## Ni2 Sn2 Sr1 (001) surface [P4/nmm, #129], a half layer of Sr termination above Sn and, on the other side, a half layer of Sr termination above Ni
r2SCAN meta-GGA results
surface energy γ̄ (mean of top and bottom surfaces): 1.06 J/m2
directionally averaged mean tensile surface stress f: -0.1 N/m

## Cs3 O6 Rb1 Te2 [P-3m1, #164]
r²SCAN+rVV10 results
electron occupation of the 5p subshell per cesium atom: 5.9
normalized first moment of the occupied Cs 5p projected density of states about the VBM: -6.68 eV
electron occupation of the 4p subshell per rubidium atom: 5.9
normalized first moment of the occupied Rb 4p projected density of states about the VBM: -8.62 eV
electron occupation of the 5s subshell per tellurium atom: 1.2
normalized first moment of the occupied Te 5s projected density of states about the VBM: -7.92 eV

## ZrTi3Pd12 [P4/mmm]
r2SCAN meta-GGA results
atomic volume: 15 Å3/atom

## Ag1 F6 Sn1 [P-1, #2], +3% (001) biaxial strain
DFT-LDA results
remark: doubtful
E(ε) − E(0): 3.061 meV atom⁻¹
average in-plane stress (tensile positive): 1.133 GPa

## Ir3 Mg2 Ta1 [P4/mmm, #123], P = 5 GPa
HSE06 hybrid DFT results
DOS near EF (about ±0.2 eV): 0.249 states/eV per atom
elastic constant C11: 247.7 GPa
elastic constant C12: 279.6 GPa
elastic constant C13: 130.2 GPa
elastic constant C33: 332.5 GPa
elastic constant C44: 110.7 GPa

## Cu3AgSn2S4Se2 [P1]
PET-OMAD-S (machine-learned potential) results
bulk modulus B: 66 GPa

## Bi1 Sb1 Te3 [P2/m, #10], P = 0.5 GPa
r²SCAN+D3(BJ) results
a: 7.498 Å
lattice parameter b: 4.320 Å
unit-cell parameter c: 10.60 Å
ρ: 7.104 g/cm³
mean nearest-neighbour distance: 3.041 Å
minimum first-shell distance around Te: 2.983 Å

## F6 Hf1 In1 [Fm-3m, #225]
r2SCAN meta-GGA results
mean local plus induced spin moment per In atom: 1 μ_B

## Cd3 Se1 Te2 [Cc, #9], point defect H_i, growth conditions giving the lowest defect formation energy
r²SCAN+rVV10 with HSE06 band edges results
formation energy for EF in the middle of the band gap: 1.67 eV

## N1 O2 Ti6 [P-31m, #162]
r2SCAN meta-GGA results
reflectance at 450 nm: 51 %
reflectance at 550 nm: 50 %
reflectance at 633 nm: 53 %
reflectance at 650 nm: 53 %

## In5 Pa1 Rh1 [P4/mmm, #123]
r2SCAN meta-GGA results
atomic volume: 23 Å3/atom

## Bi4 Mn6 O19 [I23, #197]
r²SCAN+U results
remark: has imaginary modes
largest imaginary phonon frequency: -61 cm⁻¹

## B1 Mo1 O4 [I-4, #82]
DFT (PBEsol) results
atomic volume: 14 Å3/atom

## monolayer GeS on Cr(110)
r²SCAN+rVV10 results
remark: the sheet didn't stay whole
unrelaxed work of adhesion: 5.17 J/m2
contact work function: 5.18 eV
ΔE_vac on adding the sheet: 0.528 eV

## Br1 Cl2 Fe1 [C2/c, #15]
r²SCAN+U+rVV10 results
calculated bandgap: 1.2 eV

## Ag2 O7 Pt2 [Fd-3m, #227]
r2SCAN meta-GGA results
Fermi-level density of states g(EF) in the presence of SOC: 0.33 per eV per atom

## Ba1 Bi3 Fe3 O16 Sr6 [I4mm, #107]
r²SCAN+U results
ρ: 6.39 g/cm³

## Mg1 O2 V1 [I41/amd, #141]
r²SCAN+U results
formation energy from the elements: -2.6 eV atom⁻¹

## Bi1 Fe1 Nb1 O6 Sr1 [R3, #146]
TASK results
calculated bandgap: 0.6 eV

## Ca1 Pd1 Sn3 [I4mm, #107]
r2SCAN meta-GGA results
real part of the relative permittivity at 633 nm: 0.38
imaginary part of the dielectric function at 633 nm: 27

## Mg2 Pd8 Sb1 [Immm, #71]
r2SCAN meta-GGA results
Pd 4d projected DOS at the Fermi level (states/eV per Pd atom): 0.23
Sb 5s projected DOS at the Fermi level (states/eV per Sb atom): 0.058
Sb 5p projected DOS at the Fermi level (states/eV per Sb atom): 0.50

## C2 Cr1 Nb1 [Pmm2, #25]
MACE-MPA-0 (machine-learned potential) results
min. optical phonon freq. at Γ (imag. as negative): 163.5 cm⁻¹

## La3 O6 Sc1 [R-3, #148], p-type transport
HSE06+SOC results
remark: The holes are so heavy that they may hop rather than move in bands, which the calculation assumes
Seebeck coefficient at 300 K and a carrier concentration of 1e+18 cm⁻³: 759 μV/K
Seebeck coefficient at 300 K and a carrier concentration of 1e+19 cm⁻³: 560 μV/K
Seebeck coefficient at 300 K and a carrier concentration of 1e+20 cm⁻³: 362 μV/K
Seebeck coefficient at 300 K and a carrier concentration of 1e+21 cm⁻³: 169 μV/K

## P1 Pt1 Ti1 [P-62m, #189]
r2SCAN meta-GGA results
ρ: 10.4 g/cm³

## Ruddlesden-Popper Ba2SnO4 [I4/mmm]
CHGNet 0.3.0 (machine-learned potential) results
min. optical phonon freq. at Γ (imag. as negative): 80.61 cm⁻¹

## Ag1 Cu1 Ni2 Sc4 [R-3m, #166]
r2SCAN meta-GGA results
Im ε_inter at ħω = 0.5 eV: 46
Im ε_inter at ħω = 0.75 eV: 18
Im ε_inter at ħω = 1 eV: 8.6
Im ε_inter at ħω = 1.25 eV: 4.7
Im ε_inter at ħω = 1.5 eV: 4.9
Im ε_inter at ħω = 2 eV: 8.4

## C20H14Br4N6O6 [P-1, #2]
r²SCAN+rVV10 results
electron occupation of the 2p subshell per nitrogen atom: 3.2
normalized first moment of the occupied N 2p projected density of states about the VBM: -4.38 eV
electron occupation of the 4p subshell per bromine atom: 4.9
normalized first moment of the occupied Br 4p projected density of states about the VBM: -2.79 eV

## Ga1 Rb3 Se3 [C2/m, #12]
r²SCAN+rVV10 results
ρ: 3.86 g/cm³
energy relative to competing phases: 7 meV atom⁻¹
cohesive energy (E_coh): 3.21 eV atom⁻¹

## C3 Si2 Ta1 [P63mc, #186]
MACE-MPA-0 (machine-learned potential) results
min. optical phonon freq. at Γ (imag. as negative): 51.99 cm⁻¹

## Ba1 Hg1 Se2 [Pmc21, #26]
HSE06 hybrid DFT results
calculated bandgap: 1.6 eV
expt.: band gap = 1.56 eV (optical diffuse reflectance spectroscopy)

## C30H40N2O2S4 [P-1, #2]
r²SCAN+rVV10 shifted to the HSE06 gap results
direct absorption onset at α = 10 μm⁻¹: 1.59 eV
limiting efficiency of a 0.5-micrometre-thick solar cell based on the direct absorption spectrum: 21.3 %

## S2 Sc1 Y1 [R-3m, #166]
r2SCAN meta-GGA results
Im ε_inter at ħω = 0.5 eV: 16
Im ε_inter at ħω = 0.75 eV: 4.8
Im ε_inter at ħω = 1 eV: 2.7
Im ε_inter at ħω = 1.25 eV: 2.0
Im ε_inter at ħω = 1.5 eV: 1.8
Im ε_inter at ħω = 2 eV: 1.5